Calculated properties

Q: What does r²SCAN give for trigonal Li₃TbBi₂ [P3̄m1]?
A: The interband absorption edge is 1.03 eV, the opaque-surface solar absorptance α_sol is 56 %, the VLT (10 nm film) is 31 %, the width of the energy range where the principal components of Re ε differ in sign is 0.00 eV and the average interband ε₂ between 800 and 2500 nm is 3.5.

Q: What does PBEsol+D3 give for tetragonal Cs₂PbCl₅Br [I4mm]?
A: The calculated minimum direct band gap is 0.930 eV.

Q: What does r²SCAN with HSE06 band edges give for O on N's site in Y4N2S3 [Pnnm] (in the growth that favours it most) (remark: further charges may be stable)?
A: The formation energy with the Fermi level at midgap is -0.88 eV.

Task: estimate the r²SCAN result for orthorhombic Rb₂K₂F₅ [Cmce].
Answer: total magnetic moment per atom 0.11 μB/atom

Q: What does GGA-PBEsol give for tetragonal Rh₄Hg₂Zn₃H [I4/mmm]?
A: The total magnetic moment per atom is 0.00 μB/atom.

Q: What does r²SCAN + spin-orbit coupling give for holes in Li2ZnCl4 [Fd-3m]?
A: The Seebeck coefficient at 300 K and a carrier concentration of 1e+18 cm⁻³ is 720 μV K⁻¹, the Seebeck coefficient at 300 K and a carrier concentration of 1e+19 cm⁻³ is 521 μV K⁻¹, the Seebeck coefficient at 300 K and a carrier concentration of 1e+20 cm⁻³ is 326 μV K⁻¹ and the Seebeck coefficient at 300 K and a carrier concentration of 1e+21 cm⁻³ is 144 μV K⁻¹.

Q: What does PET-OMAD-S+D3(BJ) (machine-learned potential) give for kesterite Cu2ZnGeS4 [I-4] (+3% biaxial strain in the (100) plane, other dimensions held)?
A: The frequency of the lowest Γ-point optical mode (negative values denote imaginary frequencies) is 79.39 cm-1.

Q: What does HSE06 + spin-orbit coupling give for electrons in ZnRh2O4 [Fd-3m]?
A: The Seebeck coefficient at 600 K and a carrier concentration of 1e+18 cm⁻³ is -669 μV K⁻¹, the Seebeck coefficient at 600 K and a carrier concentration of 1e+19 cm⁻³ is -471 μV K⁻¹, the Seebeck coefficient at 600 K and a carrier concentration of 1e+20 cm⁻³ is -276 μV K⁻¹ and the Seebeck coefficient at 600 K and a carrier concentration of 1e+21 cm⁻³ is -109 μV K⁻¹.

Task: estimate the r²SCAN result for the (10-10) surface of ScPo [P63/mmc].
Answer: E_surf 0.52 J/m^2

Q: What does r²SCAN+rVV10 give for triclinic C₁₆H₁₂FeO₂Se [P1̄]?
A: The average partial charge on iron by Bader partitioning is 0.86 e, the average partial charge on carbon by Bader partitioning is 0.04 e, the average partial charge on oxygen by Bader partitioning is -1.20 e and the average partial charge on selenium by Bader partitioning is 0.09 e.

Q: What does r²SCAN + spin-orbit coupling give for CB electrons in tetragonal Ba₅Bi₂OSe [P4/mmm] (remark: The undoped crystal's own electrons and holes change the coefficient by 10 μV/K or more up to 10¹⁸ per cm³ at 600 K and up to 10¹⁹ at 900 K, and the second set's often at heavier doping and lower temperature too. Those values, of which some even have their sign reversed, hang on the gap, and on giving electrons and holes the same relaxation time. r2SCAN usually makes a gap too narrow. HSE06 gives these bands a gap of 0.44 eV)?
A: The maximum power factor divided by relaxation time at 300 K with a Seebeck coefficient magnitude of at least 100 μV/K is 2.3 ×10¹⁰ W/(m K² s) and the maximum power factor divided by relaxation time at 600 K with a Seebeck coefficient magnitude of at least 100 μV/K is 20 ×10¹⁰ W/(m K² s).

Q: What does HISS give for tetragonal SrCo₂Ga₂ (100) [I4/mmm] (4.1 Å film) (remark: doubtful)?
A: The work function φ is 3.34 eV.

Task: estimate the r²SCAN with HSE06 band edges result for interstitial Al in Ba3Al4O9 [P-1] (remark: further charges may be stable).
Answer: ZPL energy for hole capture by the +1 charge state 3.18 eV, Franck–Condon shift for hole capture at charge +1 0.99 eV, mean phonon energy of the q → q + 1 hole-capture transition with q = +1 65 meV, lower bound to the Huang-Rhys S factor for hole capture at a centre in charge state +1 15.3, classical activation barrier to radiationless hole capture at a centre of charge +1 1.20 eV and peak photon energy emitted if hole capture by the +1 charge state is radiative 2.18 eV

Q: What does r²SCAN+rVV10 give for triclinic CsNaBi [P1̄]?
A: The EFG Vzz (Cs) is 3.87 ×10²¹ V/m², the ηQ(Cs) is 0.83, the magnitude of the Cs quadrupole coupling constant is 0.321 MHz, the frequency of the uppermost Cs NQR line is 0.064 MHz, the EFG Vzz (Na) is 1.26 ×10²¹ V/m² and the ηQ(Na) is 0.35.

Q: What does r²SCAN give for GdRuO3 [Pnma]?
A: The largest magnetic moment from the spin density integrated over an atomic sphere is 6.84 μ_B, the average spin splitting within 1 eV below the valence band maximum is 0.016 eV and the average spin splitting within 1 eV above the conduction band minimum is 0.006 eV.

Task: estimate the r²SCAN result for tetragonal GdTbCu₂O₂Te₂ [P4mm].
Answer: minimum Tb–O interatomic distance 2.27 angstrom, minimum Gd–O interatomic distance 2.29 angstrom and minimum Cu–Te interatomic distance 2.65 angstrom

Task: estimate the r²SCAN result for Cu substituting for Mn in TiMnAl2 [P4/mmm] (1 in 8) (remark: doubtful).
Answer: substitution energy 0.21 eV

Task: estimate the r²SCAN+rVV10 result for trigonal Gd₂SnI₂ [P3̄m1] (at 600 K).
Answer: grain-interior phonon thermal conductivity parallel to a at 100 nm grain size 1.9 W/mK, intragrain lattice thermal conductivity along b for a grain size of 100 nm 1.9 W/mK and c-axis lattice thermal conductivity of a single 100 nm grain 0.24 W/mK

Q: What does BEEF-vdW give for periclase (magnesium oxide)?
A: The calculated bandgap is 4.59 eV.
In experiments on it, the band gap is 7.8 eV.

Task: estimate the r²SCAN+U result for tetragonal Sr₂FeSnO₆ [P4/mmm].
Answer: width of the energy range where the principal components of Re ε differ in sign 0.71 eV and average interband ε₂ between 800 and 2500 nm 1.4

Q: What does r²SCAN give for orthorhombic Ba₂Ga₃Sn [Pmm2]?
A: The calculated density is 5.49 g/cm³, the formation energy ΔEcp relative to the most competing phases is 8 meV atom⁻¹, the E_coh is 3.28 eV atom⁻¹ and the DOS at the Fermi level is 0.41 per eV per atom.

Q: What does HSE give for alpha-beryllium sulfate?
A: The calculated bandgap is 9.10 eV.

Task: estimate the r²SCAN result for KBa4B3N6 [Im-3m].
Answer: formation enthalpy -1.15 eV atom⁻¹

Q: What does r²SCAN give for FePdSi [P4/nmm]?
A: The reflectivity at 450 nm is 47 %, the reflectivity at 550 nm is 45 %, the reflectivity at 633 nm is 53 % and the reflectivity at 650 nm is 54 %.